## AgIn2:Al (8 Al_In per 16 In sites)
r²SCAN results
remark: it fails the test of stability
relative formation volume: 0.391 %
formation energy relative to the pure elements: 0.0460 eV/atom
formation energy relative to competing phases: 0.079 eV/atom

## PdCoO2 delafossite, +1.6% biaxial strain in the (10-10) plane
PBEsol+DMFT results
electronic specific-heat coefficient γ: 1.596 mJ/(mol K²)
observed: unstrained PdCoO2 (R-3m): Sommerfeld coefficient 1.28 mJ/(mol K²)

## Ti2MnFePt2Al2 (P-4m2, No. 115)
r²SCAN results
energy above the hull (EAH): 24 meV atom⁻¹
E_coh: 5.21 eV/atom
density of states at the Fermi energy: 0.18 per eV per atom
unrenormalised electronic heat capacity coefficient: 3.28 mJ/(mol K²)
mass per unit volume: 9.85 g/cm^3
heat of formation with spin-orbit effects included: -0.732 eV/atom

## ordered Mg2.5Zn2.5Pd (Immm, No. 71)
r²SCAN results
energy above the hull (EAH): 83 meV atom⁻¹
E_coh: 2.32 eV/atom
density of states at the Fermi energy: 0.26 per eV per atom
unrenormalised electronic heat capacity coefficient: 3.66 mJ/(mol K²)
mass per unit volume: 5.30 g/cm^3

## Ag2PdIrF8 (P-1, No. 2)
r²SCAN results
constant-volume heat capacity at 50 K: 86 J/(mol K)
constant-volume heat capacity at 100 K: 154 J/(mol K)
constant-volume heat capacity at 200 K: 224 J/(mol K)
constant-volume heat capacity at 298 K: 257 J/(mol K)
constant-volume heat capacity at 600 K: 287 J/(mol K)
constant-volume heat capacity at 1000 K: 295 J/(mol K)

## Cu9In4:Zn (8 Zn_In per 16 In sites)
r²SCAN results
remark: it fails the test of stability
relative formation volume: -5.80 %
formation energy relative to the pure elements: -0.0403 eV/atom
formation energy relative to competing phases: 0.012 eV/atom

## CaCd2P2 (P-3m1, No. 164)
r²SCAN results
phonon contribution to the entropy (T = 50 K): 22.0 J/(mol K)
phonon contribution to the entropy (T = 100 K): 63.0 J/(mol K)
phonon contribution to the entropy (T = 200 K): 129.5 J/(mol K)
phonon contribution to the entropy (T = 298 K): 174.5 J/(mol K)
phonon contribution to the entropy (T = 600 K): 258.5 J/(mol K)
phonon contribution to the entropy (T = 1000 K): 322.0 J/(mol K)

## Ag7Co3 (C2/m, No. 12)
PBEsol+DMFT results
electronic specific-heat coefficient γ: 178.2 mJ/(mol K²)